Calculated properties

When MoCuBa2O6 (C2) is calculated with r²SCAN+U, the Neel temperature is 5.7 K, the mean field temperature is 18 K, the Curie Weiss temperature is -10 K, the magnon bandwidth is 9.4 meV, the fastest magnon speed is 5.1 km/s and the slowest magnon speed is 1.2 km/s.

When BaAgS2O8 (C2/m) is calculated with r2SCAN, the Neel temperature is 14 K, the mean field temperature is 128 K, the Curie Weiss temperature is -125 K, the magnon bandwidth is 67 meV and the fastest magnon speed is 52 km/s.

When TiNiTl2O6 (C2/m) is calculated with r²SCAN+U, the Neel temperature is 14 K, the mean field temperature is 16 K, the Curie Weiss temperature is -16 K, the magnon bandwidth is 4.4 meV, the fastest magnon speed is 2.8 km/s and the slowest magnon speed is 2.3 km/s.

We ran r²SCAN+U on NbVO4 (Cmm2) and found that its Neel temperature is 43 K, its mean field temperature is 63 K, its Curie Weiss temperature is 19 K, its magnon bandwidth is 26 meV, its fastest magnon speed is 6.0 km/s and its slowest magnon speed is 1.5 km/s.

We ran r²SCAN+U on Ni5Na4O10 (P-1) and found that its Neel temperature is 9.2 K, its mean field temperature is 22 K, its Curie Weiss temperature is -3.9 K, its magnon bandwidth is 12 meV, its fastest magnon speed is 1.7 km/s and its slowest magnon speed is 0.51 km/s.

When MnWO4 (P21/c) is calculated with r²SCAN+U, the Neel temperature is 27 K, the mean field temperature is 35 K, the Curie Weiss temperature is 19 K, the magnon bandwidth is 5.8 meV, the fastest magnon speed is 1.0 km/s and the slowest magnon speed is 0.48 km/s. As measured, MnWO4 (P2/c) has a Néel temperature of 13.36 K (polycrystal, upper of two heat capacity peaks, other at 12.57 K, adiabatic calorimetry) and a Curie-Weiss temperature of -71 K (roughly, from the susceptibility above 150 K, on a powder).

When Co2BiBP2O10 (P21/m) is calculated with r²SCAN+U, the Neel temperature is 8.0 K, the mean field temperature is 12 K, the Curie Weiss temperature is -1.9 K, the magnon bandwidth is 2.8 meV, the fastest magnon speed is 0.81 km/s and the slowest magnon speed is 0.45 km/s.

We ran r²SCAN+U on NiTe6O13 (R-3) and found that its Neel temperature is 8.0 K, its mean field temperature is 13 K, its Curie Weiss temperature is -13 K, its magnon bandwidth is 3.3 meV, its fastest magnon speed is 2.1 km/s and its slowest magnon speed is 1.0 km/s.

We ran r²SCAN+U+rVV10 on Mn2Fr3Br7 (I4/mmm) and found that its Neel temperature is 39 K, its mean field temperature is 79 K, its Curie Weiss temperature is -107 K, its magnon bandwidth is 8.0 meV and its fastest magnon speed is 4.4 km/s.

We ran r²SCAN+rVV10 on YGdBr3 (C2/m) and found that its Neel temperature is 6.7 K, its mean field temperature is 60 K, its Curie Weiss temperature is -82 K, its magnon bandwidth is 3.6 meV and its fastest magnon speed is 1.6 km/s.

When Pb4Fe3O8Br (P4/mmm) is calculated with r2SCAN, the Neel temperature is 582 K, the mean field temperature is 1030 K, the Curie Weiss temperature is -1040 K, the magnon bandwidth is 123 meV, the fastest magnon speed is 39 km/s and the slowest magnon speed is 6.2 km/s.

We ran r2SCAN on ScZrV2Sb2 (I4mm) (remark: The state that began with all its spins parallel has lost its moments, and lies 164 meV per spin above this order in r2SCAN, which is far less than parallel spins do in the model. So its spins don't follow the model, and none of these values can be relied on) and found that its Neel temperature is 944 K, its mean field temperature is 1580 K, its Curie Weiss temperature is -1890 K, its magnon bandwidth is 518 meV, its fastest magnon speed is 160 km/s and its slowest magnon speed is 100 km/s.